| Formula | Space group | Method | Result | experiment |
|---|---|---|---|---|
| CuPdMgLa | R3m | DFT-r2SCAN | field gradient Vzz (La) -5.96 ×10²¹ V/m²; field gradient's asymmetry (La) 0.00; quadrupole coupling size (La) 29.7 MHz; highest NQR line (La) 6.36 MHz; field gradient Vzz (Mg) 2.71 ×10²¹ V/m²; field gradient's asymmetry (Mg) 0.00 | - |
| InPtPdY | P-3m1 | DFT-r2SCAN | field gradient Vzz (Y) -3.92 ×10²¹ V/m²; field gradient's asymmetry (Y) 0.00; field gradient Vzz (Pd) -4.62 ×10²¹ V/m²; field gradient's asymmetry (Pd) 0.00; quadrupole coupling size (Pd) 73.7 MHz; highest NQR line (Pd) 22.1 MHz | - |
| K2NaInSb2 | Cmce | r2SCAN+rVV10 | field gradient Vzz (Na) -0.129 ×10²¹ V/m²; field gradient's asymmetry (Na) 0.98; quadrupole coupling size (Na) 0.324 MHz; highest NQR line (Na) 0.186 MHz; field gradient Vzz (In) -1.09 ×10²¹ V/m²; field gradient's asymmetry (In) 0.28 | - |
| AcCsS2 | R-3m | r2SCAN+rVV10 | field gradient Vzz (S) 0.152 ×10²¹ V/m²; field gradient's asymmetry (S) 0.00; quadrupole coupling size (S) 0.255 MHz; highest NQR line (S) 0.128 MHz | - |
| RbGeNbS5 | P-1 | r2SCAN+rVV10 | field gradient Vzz (Rb) 2.22 ×10²¹ V/m²; field gradient's asymmetry (Rb) 0.23; quadrupole coupling size (Rb) 7.15 MHz; highest NQR line (Rb) 3.61 MHz; field gradient Vzz (Ge) 5.19 ×10²¹ V/m²; field gradient's asymmetry (Ge) 0.73 | - |
| CuLaGe3 | Cmmm | DFT-r2SCAN | field gradient Vzz (La) 2.32 ×10²¹ V/m²; field gradient's asymmetry (La) 0.13; quadrupole coupling size (La) 11.6 MHz; highest NQR line (La) 2.48 MHz; field gradient Vzz (Cu) -1.10 ×10²¹ V/m²; field gradient's asymmetry (Cu) 0.01 | - |
| SnAgCu | Immm | DFT-r2SCAN | field gradient Vzz (Sn) -5.09 ×10²¹ V/m²; field gradient's asymmetry (Sn) 0.48 | - |
| Ga2Pt9V | P4/mmm | DFT-r2SCAN | field gradient Vzz (V) -2.76 ×10²¹ V/m²; field gradient's asymmetry (V) 0.00; quadrupole coupling size (V) 3.48 MHz; highest NQR line (V) 0.745 MHz; field gradient Vzz (Ga) 0.34 ×10²¹ V/m²; field gradient's asymmetry (Ga) 0.00 | - |
| Au2PdGe4 | P2/m | DFT-r2SCAN | field gradient Vzz (Pd) 2.60 ×10²¹ V/m²; quadrupole coupling size (Pd) 41.5 MHz; highest NQR line (Pd) 12.4 MHz | - |
| CdTmCsTe3 | Cmcm | r2SCAN+rVV10 | field gradient Vzz (Cs) 3.66 ×10²¹ V/m²; field gradient's asymmetry (Cs) 0.20; quadrupole coupling size (Cs) 0.304 MHz; highest NQR line (Cs) 0.065 MHz; field gradient Vzz (Cd) -4.99 ×10²¹ V/m²; field gradient's asymmetry (Cd) 0.46 | - |
| Mn4Ni2GeSi | P-4m2 | DFT-r2SCAN | field gradient Vzz (Ni) 1.18 ×10²¹ V/m²; field gradient's asymmetry (Ni) 0.27; quadrupole coupling size (Ni) 4.62 MHz; highest NQR line (Ni) 2.34 MHz; field gradient Vzz (Ge) 3.68 ×10²¹ V/m²; field gradient's asymmetry (Ge) 0.00 | - |
| K2CrF8 | C2/m | DFT-r2SCAN | field gradient Vzz (K) -1.49 ×10²¹ V/m²; field gradient's asymmetry (K) 0.44; quadrupole coupling size (K) 2.18 MHz; highest NQR line (K) 1.12 MHz; field gradient Vzz (Cr) 10.0 ×10²¹ V/m²; field gradient's asymmetry (Cr) 0.10 | - |
| NiMgP2O7 | P-1 | r2SCAN+U | field gradient Vzz (Mg) -1.00 ×10²¹ V/m²; field gradient's asymmetry (Mg) 0.75; quadrupole coupling size (Mg) 4.82 MHz; highest NQR line (Mg) 1.33 MHz; field gradient Vzz (Ni) 8.26 ×10²¹ V/m²; field gradient's asymmetry (Ni) 0.24 | - |
| KMnUS3 | Cmcm | DFT-r2SCAN | field gradient Vzz (K) -0.39 ×10²¹ V/m²; field gradient's asymmetry (K) 0.43; quadrupole coupling size (K) 0.573 MHz; highest NQR line (K) 0.295 MHz; field gradient Vzz (Mn) -4.85 ×10²¹ V/m²; field gradient's asymmetry (Mn) 0.06 | - |
| InNi5La12 | Immm | DFT-r2SCAN | field gradient Vzz (In) 3.01 ×10²¹ V/m²; field gradient's asymmetry (In) 0.18; quadrupole coupling size (In) 56.2 MHz; highest NQR line (In) 9.34 MHz | - |
| Sc3Se | I-4 | DFT-r2SCAN | field gradient Vzz (Se) 2.32 ×10²¹ V/m²; field gradient's asymmetry (Se) 0.59 | - |
| AgAuNb2S4 | P-3m1 | DFT-r2SCAN | field gradient Vzz (Ag) -20.4 ×10²¹ V/m²; field gradient's asymmetry (Ag) 0.00; field gradient Vzz (Nb) -5.42 ×10²¹ V/m²; field gradient's asymmetry (Nb) 0.00; quadrupole coupling size (Nb) 41.9 MHz; highest NQR line (Nb) 6.99 MHz | - |
| Ni4CoMo | C2/m | DFT-r2SCAN | field gradient Vzz (Mo) 3.52 ×10²¹ V/m²; field gradient's asymmetry (Mo) 0.95; quadrupole coupling size (Mo) 1.87 MHz; highest NQR line (Mo) 0.499 MHz; field gradient Vzz (Co) 2.26 ×10²¹ V/m²; field gradient's asymmetry (Co) 0.79 | - |
| GaAuMn | P-6m2 | DFT-r2SCAN | field gradient Vzz (Mn) -1.00 ×10²¹ V/m²; field gradient's asymmetry (Mn) 0.00; quadrupole coupling size (Mn) 7.99 MHz; highest NQR line (Mn) 2.40 MHz; field gradient Vzz (Ga) 9.37 ×10²¹ V/m²; field gradient's asymmetry (Ga) 0.00 | - |
| PdLi2K2O4 | C2/m | DFT-r2SCAN | field gradient Vzz (K) -3.14 ×10²¹ V/m²; field gradient's asymmetry (K) 0.08; quadrupole coupling size (K) 4.58 MHz; highest NQR line (K) 2.29 MHz; field gradient Vzz (Li) -0.21 ×10²¹ V/m²; field gradient's asymmetry (Li) 0.10 | - |
| VNb6In2Cl18 | R-3 | r2SCAN+U | field gradient Vzz (In) -0.046 ×10²¹ V/m²; field gradient's asymmetry (In) 0.00; quadrupole coupling size (In) 0.855 MHz; highest NQR line (In) 0.143 MHz; field gradient Vzz (Nb) -7.15 ×10²¹ V/m²; field gradient's asymmetry (Nb) 0.03 | - |
| AlGa2La | Ama2 | DFT-r2SCAN | field gradient Vzz (La) -1.88 ×10²¹ V/m²; field gradient's asymmetry (La) 0.56; quadrupole coupling size (La) 9.34 MHz; highest NQR line (La) 1.94 MHz; field gradient Vzz (Al) -0.20 ×10²¹ V/m²; field gradient's asymmetry (Al) 0.86 | - |
| monoclinic barium carbonate | - | DFT-r2SCAN | field gradient Vzz (Ba) 4.99 ×10²¹ V/m²; field gradient's asymmetry (Ba) 0.78; quadrupole coupling size (Ba) 28.5 MHz; highest NQR line (Ba) 15.6 MHz; field gradient Vzz (C) 3.02 ×10²¹ V/m²; field gradient's asymmetry (C) 0.02 | BaCO3 (Pnma): field gradient asymmetry = 0.33 (for Ba, by nuclear magnetic resonance), quadrupole coupling = 17.4 MHz (for Ba, for ¹³⁷Ba, by nuclear magnetic resonance) |
| Sr2RhIrO8 | P-1 | DFT-r2SCAN | field gradient Vzz (Sr) -4.51 ×10²¹ V/m²; field gradient's asymmetry (Sr) 0.67; quadrupole coupling size (Sr) 33.3 MHz; highest NQR line (Sr) 5.34 MHz; field gradient Vzz (Rh) 4.72 ×10²¹ V/m² | - |